Computed values

The (111) surface plane of β-stannous selenide (SnSe termination above SnSe, from the bulk band edges) was studied in HSE06 hybrid DFT, where its surface ionization potential equals 4.65 eV. Experimentally, SnSe (orthorhombic (GeS-type, Pnma)) has a surface ionisation energy of 4.92 eV ((100) face, XPS secondary cut-off).
Within r2SCAN meta-GGA, the (100) surface plane of tetragonal Be2P2Sr (space group No. 139) (slab thickness = 9.1 Å) is found to have a surface ionization potential of 4.10 eV.
Within HSE06 hybrid DFT, the (110) surface plane of tetragonal lithium hexafluorostannate (space group No. 136) (F (out of 3 F) termination above 2 F (out of 3 F) and Li4Sn2F6, from the bulk band edges) is found to have a surface ionization potential of 11.96 eV.
Within HSE06 hybrid DFT, the (21-30) surface plane of hexagonal Na2O4Os (space group No. 189) (O termination above NaO (out of NaO2), O, Na, Os (out of NaOs) and O, from the bulk band edges) is found to have a surface ionization potential of 5.43 eV.
Within HSE06 hybrid DFT, the (001) surface plane of tetragonal ordered AgIn0.5Al0.5Te2 (space group No. 82) (half a plane of AgIn termination above 2 Te, from the bulk band edges) is found to have a surface ionization potential of 5.90 eV.
The (112) surface of Hf3GeO8 (space group I-42m) (ending in 2 O over O, from the bulk band edges) was studied in HSE06 hybrid DFT, where its surface ionization potential equals 8.59 eV.
The (001) surface plane of tetragonal BiGaO6Sr2 (space group No. 87) (BiGaO4 termination above Sr2O2, from the bulk band edges) was studied in r2SCAN meta-GGA, where its surface ionization potential equals 6.25 eV.
The (011) surface plane of orthorhombic Ba3NbOP3 (space group No. 62) (BaP termination above BaP and NbO, from the bulk band edges) was studied in HSE06 hybrid DFT, where its surface ionization potential equals 3.71 eV.